Calculated properties

DFT-r2SCAN gives alpha-KB3H8 a wavenumber of the most intense infrared band of 2524 1/cm, a band strength A of the most intense IR absorption of 576 km/mol, a total infrared intensity of 2566 km/mol and a highest polar LO phonon frequency of 2561 1/cm.
B3LYP predicts that Pb2CdSnTe4 (R3m) has a calculated band gap of 0.79 eV.
DFT-r2SCAN gives VNiPt4 (Cmmm) an average volume per atom of 14.1 A^3/atom.
r²SCAN+rVV10 with HSE06 band edges predicts that N_Se in GaSe (C2/m) (site 4i at 0.34 0 0.32) has a (0/−1) charge transition level above the VBM of 0.59 eV and a (0/−1) charge transition level below the CBM of 1.56 eV.
DFT-r2SCAN predicts that LiGe (R-3m) has an average volume per atom of 18.1 A^3/atom. Measurements on LiGe (I41/a) find a volume of 17.23 Å³/atom (293 K, diffraction).
DFT-r2SCAN predicts that KLiTmF5 (P21/c) has an average volume per atom of 13.1 A^3/atom.
DFT-r2SCAN gives ErSb2O4Cl (P4/mmm) an energy separation ΔE to the next valence band of 0.98 eV.
r²SCAN shifted to the HSE06 gap gives NaZn2GaO4 (I-42m) an absorption threshold for vertical transitions at α = 1 μm⁻¹ of 3.39 eV, a calculated onset–gap separation (E_onset − E_gap) of 0.04 eV, an absorption threshold for vertical transitions at α = 10 μm⁻¹ of 4.05 eV, an optical absorption coefficient for vertical transitions at a wavelength of 589 nm of 0.00 per μm and a theoretical maximum power conversion efficiency of a 0.5 μm thick solar cell from direct absorption of 1.7 %.
r²SCAN+rVV10 gives Tl2In3I5 (C2/m) an average volume per atom of 41.3 A^3/atom.
DFT-r2SCAN predicts that cristobalite-type BAsO4 (I-4) has a low-frequency dielectric constant of 5.4.
DFT-r2SCAN gives MgAu2Zn4 (P42/mnm) a per-atom electron population of the occupied Au(5d) states of 9.8, a normalized first moment of the occupied Au 5d projected density of states about EF of -5.22 eV, a per-atom electron population of the occupied Zn(3d) states of 10 and a normalized first moment of the occupied Zn 3d projected density of states about EF of -7.80 eV.
r²SCAN+U gives CoGeTeO6 (P-31c) a CBM effective mass of 0.36 m₀.
r²SCAN+rVV10 with HSE06 band edges gives P_As in Ba3Si2As4 (C2/c) (site 8f at 0.25 0.2 0.29, in the growth that favours it most) a formation energy in the +1 charge state with the Fermi level at the valence band maximum of 0.13 eV and a formation energy in the 0 charge state with the Fermi level at the valence band maximum of 0.14 eV.
DFT-PBEsol predicts that VNb2CN2 (Amm2) has a formation energy per atom of -0.94 eV atom⁻¹.
MACE-MPA-0 (machine-learned potential) gives TaMo7 (Im-3m) an average volume per atom of 16.0 A^3/atom.
DFT-r2SCAN predicts that the (111) surface of L12 FePt3 (Pm-3m) (remark: on (111), with the saddle 0.70 eV below the gas) has a DFT-r2SCAN reaction barrier for H2S dissociation starting from the free molecule and clean surface of 0.00 eV.
r²SCAN+rVV10 predicts that Ba(H2PO2)2 (Ccce) has an average atomic basin volume of barium from Bader analysis of 24.1 Å^3, an average atomic basin volume of hydrogen from Bader analysis of 9.9 Å^3, an average atomic basin volume of phosphorus from Bader analysis of 4.8 Å^3 and an average atomic basin volume of oxygen from Bader analysis of 17.4 Å^3.
optB88-vdW predicts that IrRuSi2 (Pmn21) has a formation energy per atom of -0.56 eV atom⁻¹.
HSE06+SOC predicts that hole-type charge carriers in PtSnSe (Pca21) has a thermopower S with 1e+18 carriers/cm³ at 300 K of 540 μV K⁻¹, a thermopower S with 1e+19 carriers/cm³ at 300 K of 347 μV K⁻¹, a thermopower S with 1e+20 carriers/cm³ at 300 K of 178 μV K⁻¹ and a thermopower S with 1e+21 carriers/cm³ at 300 K of 56 μV K⁻¹.
r²SCAN+rVV10 with HSE06 band edges predicts that I vacancy in C10H14Cu2I2N4Se2 (P21/c) has an E_ZPL (hole capture, initial charge 0) of 2.00 eV, a Franck-Condon shift dFC for capture of a hole by a center of charge 0 of 0.86 eV, an average phonon energy ⟨ħω⟩ for hole trapping at a defect of charge 0 of 21 meV, a lower bound on the electron–phonon coupling strength (Huang–Rhys S) for hole capture at defect charge 0 of 42.0, a classical hole capture barrier (q = 0) of 0.37 eV and a peak photon energy emitted if hole capture by the 0 charge state is radiative of 1.13 eV.
DFT-r2SCAN gives Zr3B2 (P4/mbm) a calculated band gap of 0.00 eV.
r²SCAN with HSE06 band edges gives Mg_Y in YAG (Y3Al5O12) (remark: further charges may be stable) a full width at half maximum of the emission band at 300 K for electron capture at charge 0 of 0.76 eV.
r²SCAN+rVV10 gives K2TlGaI4 (P2/m) an E_above_hull of 68 meV atom⁻¹, a cohesive energy of 2.70 eV atom⁻¹, a ρ of 4.36 g/cm3 and a ΔHf (incl. SOC) of -1.041 eV atom⁻¹.
r²SCAN+rVV10 gives CsGd2Ag3Se5 (Cmcm) a largest on-site spin moment (sphere-integrated) of 6.98 Bohr magnetons and an energy difference E_non-AM − EAM between the most stable non-altermagnetic and altermagnetic orders of -2.0 meV per magnetic atom.
DFT-r2SCAN gives C40 TaSi2 (P6422) a modulus of elasticity in shear of 157 GPa and a Young's modulus E of 371 GPa. In the lab, TaSi2 (P6422) shows a shear modulus of 151 GPa (295 K, resonant ultrasound spectroscopy) and a Young's modulus of 359 GPa (295 K, resonant ultrasound spectroscopy).
DFT-r2SCAN gives SrCuGaAl (R3m) (remark: metallic, and in good metals electrons carry most of the heat) a ratio of bulk to shear moduli (K/G) of 1.62, a longitudinal speed of sound of 4.72 km/s, a transverse speed of sound of 2.74 km/s, a Debye velocity of 3.04 km/s, a Debye temperature of 322 K and a theoretical minimum κL of 0.72 W/mK.
DFT-PBEsol gives a (010)-oriented surface of AuTe2Cl (Cm) (6.0 Å film) (remark: doubtful) an electronic DOS in a window of about ±0.2 eV centered on the Fermi energy of 0.362 states/eV per atom.
DFT-r2SCAN gives NbNiRuCu (Pmmm) a modulus of elasticity in shear of 102 GPa, a Young's modulus E of 266 GPa, a ν of 0.31, a ρ of 9.94 g/cm3, a bulk modulus (K) of 229 GPa and a universal anisotropic index of 0.73.
r²SCAN shifted to the HSE06 gap gives La2AgIrO6 (R-3) a calculated onset–gap separation (E_onset − E_gap) of 0.07 eV, an absorption threshold for vertical transitions at α = 10 μm⁻¹ of 1.47 eV, an optical absorption coefficient for vertical transitions at a wavelength of 589 nm of 56 per μm and a theoretical maximum power conversion efficiency of a 0.5 μm thick solar cell from direct absorption of 31.1 %.
DFT-r2SCAN predicts that LaZrCu2 (P4/mmm) has an absorption cross section per particle volume (C_abs/V) for a small sphere immersed in water, 400 to 700 nm of 19 μm²/μm³ and an absorption cross section per particle volume (C_abs/V) for a small sphere immersed in water, 700 to 1350 nm of 6.8 μm²/μm³.
DFT-HSE06 gives PuAm6O12 (R-3) a calculated single-spin-channel band gap of 5.34 eV.
DFT-r2SCAN gives Ti3Ni4Bi4 (I-42m) (at 300 K) a κL of 7.9 W/mK, a lattice thermal conductivity without isotope scattering of 8.0 W/mK, a lattice thermal conductivity at a grain size of 100 nm of 3.8 W/mK, a lattice thermal diffusivity of 4.0 mm²/s, a CV per unit volume of 1.99 MJ/(m³ K) and a heat-capacity-weighted mean anharmonic linewidth relative to frequency (%) of 0.50.